Simulation summary

r2SCAN run on huntite (CaMg3(CO3)4) finished: highest polar LO phonon frequency = 1622 cm-1
GFN1-xTB (tight binding) run on TiSe3 in Cmcm, at 1 GPa finished: mean density of states in a window of roughly ±0.2 eV centred on EF = 0.284 states/eV per atom
r²SCAN+rVV10 run on Cs3KMo2S8 in P-3m1 finished: average Cs Bader charge = 0.85 e, average K Bader charge = 0.81 e, average Mo Bader charge = 1.66 e, average S Bader charge = -0.83 e
HSE06 run on inverse Heusler Mn2CoAl, +1.8% shear, axes [110] and [001] (remark: doubtful) finished: calculated electronic band gap = 0.00 eV
r2SCAN run on orthorhombic ZnSiN2 in Pna21, Si 2p core level, reference: silicon, in space group 227 finished: binding energy relative to the valence band maximum = 99.37 eV, core-level binding energy shift = 0.58 eV, initial-state shift = -0.79 eV, screening contribution to the core-level shift = 1.37 eV
HISS run on Ca3ZnO in Pm-3m, biaxially strained by +1% in the (110) plane finished: cell volume per atom = 22.9 Å³/atom
r2SCAN run on WMn8Ru3 in P3m1 finished: abs(m_spin) on W (SOC) = 0.19 μ_B
r2SCAN run on YAgS2 in P3m1 finished: F_vib including zero-point energy at 50 K = 30 meV atom⁻¹, F_vib including zero-point energy at 100 K = 24 meV atom⁻¹, F_vib including zero-point energy at 200 K = 2 meV atom⁻¹, F_vib including zero-point energy at 298 K = -31 meV atom⁻¹, F_vib including zero-point energy at 600 K = -174 meV atom⁻¹, F_vib including zero-point energy at 1000 K = -424 meV atom⁻¹
r²SCAN+rVV10 run on LaTeI in Pmmn finished: electron effective mass along a = 1.3 m0, b-axis electron effective mass = 1.3 m0, me*[001] = 1.9 m0
PBEsol run on D03 Mg3Y in Fm-3m finished: cell volume per atom = 23.9 Å³/atom
HSE06 run on wolframite-type ScTaO4 in P2/c, interstitial Sc finished: spectral width of the emission at T = 300 K (h⁺ capture, initial q = +2) = 0.56 eV
r2SCAN run on Sr2ZnCoO2Se2 in P3m1, T/K = 300 finished: third-order force as a percentage of the second-order force for classical thermal displacements = 21, percent 4-phonon contribution to τ⁻¹ of heat-carrying phonons = 10, percentage of κ_lat carried by phonon coherences = 1
r2SCAN run on NaMnVF6 in P312 (remark: doubtful) finished: me* = 9.15 m0
r²SCAN+rVV10 shifted to the HSE06 gap run on C17H16O3 in P21 finished: direct absorption edge (α = 1 μm⁻¹) = 3.15 eV, calculated absorption onset relative to the band gap = 0.06 eV, direct absorption edge (α = 10 μm⁻¹) = 3.16 eV, optical absorption coefficient for vertical transitions at a wavelength of 589 nm = 0.00 per μm, ideal solar cell efficiency for a 0.5 μm thick absorber with direct absorption only = 3.1 %
r²SCAN+rVV10 run on C18H38N4O8 in P-1 finished: nearest-neighbour H–O distance = 0.98 Å, nearest-neighbour H–N distance = 1.02 Å, nearest-neighbour C–H distance = 1.09 Å, nearest-neighbour C–O distance = 1.24 Å
r2SCAN run on SrIn2SnO6 in R-3, +1% biaxial strain in the (0001) plane, other dimensions held finished: me* = 0.33 m0
r2SCAN run on β-K2SO4-type Ba2SiO4 finished: cell volume per atom = 16.0 Å³/atom [measured: volume = 15.84 Å³/atom (diffraction)]
r²SCAN with HSE06 band edges run on PrHo3S6 in P21/m, point defect V_Pr (remark: further charges may be stable; 4f levels left out) finished: (+1/-1) transition level above the valence band = 0.63 eV, (+1/-1) transition level below the conduction band = 1.16 eV, (-1/-3) transition level above the valence band = 0.95 eV, (-1/-3) transition level below the conduction band = 0.84 eV
r2SCAN run on Mg6PtAu2 in Immm finished: 11 component of the elastic stiffness tensor in Voigt notation = 85.1 GPa, 12 component of the elastic stiffness tensor in Voigt notation = 50.2 GPa, 13 component of the elastic stiffness tensor in Voigt notation = 57.6 GPa, 22 component of the elastic stiffness tensor in Voigt notation = 89.4 GPa, 23 component of the elastic stiffness tensor in Voigt notation = 51.0 GPa, 33 component of the elastic stiffness tensor in Voigt notation = 82.7 GPa
r2SCAN run on MgNiAu6 in P4/mmm finished: L* (CIELAB colour) = 84, redness (a*) = 4, color parameter b* = 9, CIELAB chroma C* = 10
r2SCAN run on Cs2MoI3Br3 in P-3m1, SL with (m, n) = (2, 2) finished: magnetic moment = 0.22 μ_B/atom
r²SCAN+rVV10 run on BaAg2RhCl8 in P-1 finished: on-site magnetic moment m_Ag = 0.16 μ_B, on-site magnetic moment m_Rh = 0.07 μ_B
r²SCAN+rVV10 with HSE06 band edges run on GaAlSb2 in R3m, Si on Ga's site finished: (+1/0) donor level above the valence band = 1.04 eV, (+1/0) donor level below the conduction band = 0.01 eV
r2SCAN run on CrNi5Sb in P4/mmm finished: abs(m_spin) on Cr (SOC) = 2.50 μ_B, net spin magnetic moment including spin–orbit interaction = 2.90 μB per formula unit
SevenNet-l3i5 (machine-learned potential) run on HfZrInGa in P4mm (remark: doubtful: it relaxed to a cell whose proportions differ from the given one's by over 8%) finished: lowest zone-center optical phonon frequency (negative if imaginary) = 79.38 cm-1
r2SCAN run on Sr2Ni2Rh in Immm finished: bulk modulus B0 = 63 GPa
r2SCAN run on Y2RhIn3 in Pmm2 finished: optical dielectric constant (real part, 633 nm) = -1.3, imaginary permittivity ε″ at 633 nm = 17
r2SCAN run on ScNi9Sn2 in P4/mmm finished: on-site magnetic moment m_Sc = -0.06 μ_B
r²SCAN+rVV10 shifted to the HSE06 gap run on C10H14Cl2N8O3 in P-1 finished: direct absorption edge (α = 1 μm⁻¹) = 4.69 eV, calculated absorption onset relative to the band gap = 0.03 eV, direct absorption edge (α = 10 μm⁻¹) = 4.95 eV, optical absorption coefficient for vertical transitions at a wavelength of 589 nm = 0.00 per μm, ideal solar cell efficiency for a 0.5 μm thick absorber with direct absorption only = 0.0 %
r²SCAN+rVV10 run on C14H12CdN4OS2 in C2/c finished: zz component of the Cd electric-field-gradient tensor in its principal axis system = 8.88 ×10²¹ V/m², Cd-site field-gradient asymmetry parameter = 0.40, zz component of the O electric-field-gradient tensor in its principal axis system = 18.0 ×10²¹ V/m², O-site field-gradient asymmetry parameter = 0.92, size of the O NMR quadrupolar coupling CQ = 11.1 MHz, highest NQR transition frequency for O = 2.98 MHz
r2SCAN run on NiFeCrS4 in Imma finished: formation enthalpy = -0.75 eV per atom
r2SCAN run on LaC6N9 in Cmcm finished: Frohlich constant for electrons = 3.69, electron polaron binding energy Ep = 143 meV, electron polaron mass = 2.7 m0, hole–LO-phonon Fröhlich coupling αh = 10.7, average energy of the polar longitudinal-optic modes = 37 meV